DFT results

1. tetragonal lithium indium oxide, +2% biaxial strain in (001), no Poisson relaxation: HSE06@PBE computed band gap 3.2 eV [measured: LiInO2 (I41/amd): optical gap = 4.0 eV (from a Tauc plot, at an unstated temperature, by diffuse reflectance, on a powder)]
2. PtS (P42/mmc), +1% uniaxial strain along [001]: HSE06 computed band gap 1.6 eV [measured: unstrained PtS (P42/mmc): optical gap = 0.8 eV (300 K, direct)]
3. V3Mn3Sn2 (P-6m2): LAK (remark: doubtful) computed band gap 0.0 eV
4. Hf6CoGa2 (P-62m, no. 189): r2SCAN computed band gap 0.0 eV
5. CsInBr3 (P21/c, no. 14): HSE06 computed band gap 3.9 eV
6. Tl3I2Br (Cmmm): HSE06 computed band gap 1.9 eV
7. CuAlF5 (P2/m, no. 10): r2SCAN computed band gap 1.9 eV
8. lithium tungsten oxide (Fd-3m, no. 227): HSE06 computed band gap 6.4 eV [measured: Li2WO4 (R-3): optical gap = 3.5 eV (indirect-transition Tauc fit, Kubelka-Munk Tauc plot)]
9. MgZn2O3 (I-4m2, no. 119): RPBE+D3 computed band gap 1.5 eV [measured: MgZn2O3 (alloy, P63mc): band gap = 3.99 eV (film, optical transmission)]
10. Na2TlBi (Fm-3m, no. 225): HSE06 computed band gap 0.3 eV
11. calcium borohydride (P3121, no. 152): DD-r2SCANH computed band gap 10.6 eV
12. CoMn2F6 (P2/m, no. 10): r2SCAN+U computed band gap 3.2 eV
13. hexagonal Li3P (P63/mmc): PBE0 computed band gap 1.9 eV
14. Na3F5 (P-3m1, no. 164): HSE06 computed band gap 4.3 eV
15. zinc(II) sulfide (F-43m, no. 216), lattice parameters set to ZnSe values: GW (G0W0 from PBE) computed band gap 2.6 eV [measured: ZnS (sphalerite, F-43m): band gap = 3.8 eV (p-type)]
16. YPd2Be3 (Cmmm, no. 65): r2SCAN computed band gap 0.0 eV
17. CsBrF2 (I4/mcm, no. 140): r2SCAN+rVV10 computed band gap 3.4 eV
18. hcp Zn (P63/mmc), +1.2% biaxial strain in the (0001) plane: r2SCAN computed band gap 0.0 eV [measured: unstrained Zn (P63/mmc): band gap = 0 eV (a metal, no gap)]
19. La2PdPtBi2 (P-4m2, no. 115): HSE06 computed band gap 0.3 eV
20. Si2CGe (Pm, no. 6): PBE+D3 computed band gap 0.0 eV
21. wurtzite magnesium selenide (P63mc, no. 186): r2SCAN computed band gap 3.4 eV [measured: MgSe (zincblende, F-43m): band gap = 4.0 eV]
22. K2ZrAs2Se6 (P-3, no. 147): DD-r2SCANH with spin-orbit coupling computed band gap 2.4 eV
23. Na2PdSe2 (Immm): HSE06 computed band gap 1.0 eV
24. HgReCl6 (R3, no. 146): HSE06 computed band gap 2.5 eV